Calculations on RuOBrCl (space group Imm2) with r²SCAN+rVV10 yield a quadrupole coupling size (O) of 1.85 MHz, a highest NQR line (O) of 0.555 MHz, a field gradient Vzz (Br) of -45.9 ×10²¹ V/m², a field gradient's asymmetry (Br) of 0.22, a quadrupole coupling size (Br) of 343 MHz and a highest NQR line (Br) of 173 MHz. Calculations on Ra2CaUO6 (space group C2/m) with r2SCAN meta-GGA yield a nearest neighbours (U–O) of 2.09 Å, a nearest neighbours (Ca–O) of 2.33 Å and a nearest neighbours (Ra–O) of 2.85 Å. With r2SCAN meta-GGA, we obtain for TaNbN3(0001) surface (space group R-3) a work function of 3.31 eV. Calculations on MgNiSnO4 (space group Imma) with r²SCAN+U yield a mean electron mass of 0.34 m_e. Calculations on Co2HfGe (space group Fm-3m) with r2SCAN meta-GGA yield a states at the Fermi level of 0.17 per eV per atom. With r2SCAN meta-GGA, we obtain for Y6Au5Ga (space group Immm) a bulk modulus of 90 GPa. Calculations on the 193Ir Mössbauer spectrum of IrPtSn2 (space group P-3m1) with r2SCAN meta-GGA yield an isomer shift against Ir metal (Ir) of -0.25 mm/s. Calculations on In2Ga2Al (space group P4/mbm) with r2SCAN meta-GGA yield a nearest neighbours (Ga–Ga) of 2.59 Å, a nearest neighbours (Ga–Al) of 2.73 Å and a nearest neighbours (In–Ga) of 2.88 Å. With r²SCAN + SOC, we obtain for p-type carriers in Ba4Hf3O10 (space group I4/mmm) a Seebeck coefficient at 300 K (doping 1e+18 per cm³) of 783 μV/K, a Seebeck coefficient at 300 K (doping 1e+19 per cm³) of 584 μV/K, a Seebeck coefficient at 300 K (doping 1e+20 per cm³) of 386 μV/K and a Seebeck coefficient at 300 K (doping 1e+21 per cm³) of 189 μV/K. With r2SCAN meta-GGA, we obtain for amorphous Hf40Y28Ta27La5 oxide (remark: a learned potential made the glass) a static dielectric constant of 19.7. With r2SCAN meta-GGA, we obtain for TlAg2HgF8 (space group F222) a Curie Weiss temperature of 5.3 K. Calculations on La2BiInO7 (space group Imma) with r2SCAN meta-GGA yield a hole mass (along a) of 0.70 m_e, a hole mass (along b) of 1.9 m_e and a hole mass (along c) of 3.6 m_e. With r²SCAN+rVV10, we obtain for RbK2In3I6 (space group C2/m) an electrons per atom (filled shells, In 5p) of 0.9, an electrons per atom (filled shells, I 5p) of 5.5 and a band centre from the valence band top (filled shells, I 5p) of -1.79 eV. Calculations on Na7TlCl8 (space group P4/mmm) with r²SCAN+rVV10 yield a density of 2.85 g/cm³, an energy above competing phases of 49 meV/atom and a cohesive energy of 3.28 eV/atom. Calculations on Co3PdAl4 (space group P4/mmm) with r2SCAN meta-GGA yield a resistivity times mean free path along worst axis of 20.1 ×10⁻¹⁶ Ω m². Calculations on IOCl (space group P21/c) with r²SCAN+rVV10 yield a volume of 24.1 Å³/atom. Calculations on ScPd8Ga2 (space group C2/m) with r2SCAN meta-GGA yield an interband ε2 (3 eV) of 13 and an interband ε2 (5 eV) of 6.6. With r²SCAN+U, we obtain for MgCrAs2O7 (space group P21/c) a net moment of 0.00 μB/atom. Experiment gives bulk ScVO4 (I41/amd) an optical gap of 3.49 eV (77 K, lowest band of the luminescence excitation spectrum). Calculations on zircon-type ScVO4(110) surface (space group I41/amd) (thickness t = 7.2 Å) with GGA-PBEsol yield a computed band gap of 2.47 eV. Calculations on K3Nd3US8 (space group R-3m) with r²SCAN+rVV10 shifted to the HSE06 gap (remark: 4f levels left out) yield a computed onset above band gap of 0.22 eV, an onset of direct absorption at 10 per μm of 4.61 eV, a direct absorption at 589 nm of 0.00 per μm and an efficiency of an ideal solar cell 0.5 μm thick by direct absorption of 5.3 %. With RPA+ on r²SCAN's orbitals, we obtain for Ge diffusing interstitially in BAs (zinc-blende, charge state +2) (remark: In r2SCAN a form with the displaced host atom further from the guest, or the host further rearranged, lies up to 0.7 eV below the lowest compact form; this method missed its lab check) a migration barrier (in all three dimensions) of 1.74 eV. With HSE06, on the structure from rev-vdW-DF2, of the electrons alone, at long wavelengths, we obtain for GaI (space group Cmcm) a birefringence in HSE06 of 0.092 and a refractive index in HSE06 of 2.911. Experiment gives LiBr (Fm-3m) a shear modulus of 14.7 GPa (rock salt, 300 K, Hill average of single-crystal elastic constants, ultrasonic pulse), a Young's modulus of 37.67 GPa (NaCl structure, polycrystal, 298 K, Voigt-Reuss-Hill average of single-crystal constants, from single-crystal elastic constants), a Poisson's ratio of 0.256 (298 K, isotropic value quoted from compiled elastic data), a C11 of 39.29 GPa (B1, single crystal, 298 K, adiabatic) and a C12 of 18.8 GPa (single crystal, 298 K). With r²SCAN+rVV10, we obtain for rock-salt LiBr an isotropic shear modulus of 20.3 GPa, an isotropic Young's modulus of 49.7 GPa, an isotropic Poisson's ratio of 0.224, an elastic constant C11 of 53.8 GPa, an elastic constant C12 of 18.0 GPa and an elastic constant C13 of 18.0 GPa. Calculations on the TiAl2–GaSb (001) interface with r2SCAN meta-GGA yield an interface energy of 1.12 J/m².